## Sc$_2$AlSi$_2$ in Immm, no. 71
GGA-PBEsol results
cell volume per atom: 17.2 Å³ per atom

## TlYS$_2$ in R-3m, no. 166
GGA-PBEsol results
cell volume per atom: 25.0 Å³ per atom

## Sr$_2$PdO$_3$ in Immm, no. 71
GGA-PBEsol results
cell volume per atom: 14.8 Å³ per atom
experiment: volume = 15.05 Å³/atom (diffraction)

## Lu4O5I2 in R-3m
r²SCAN results
cell volume per atom: 18.0 Å³ per atom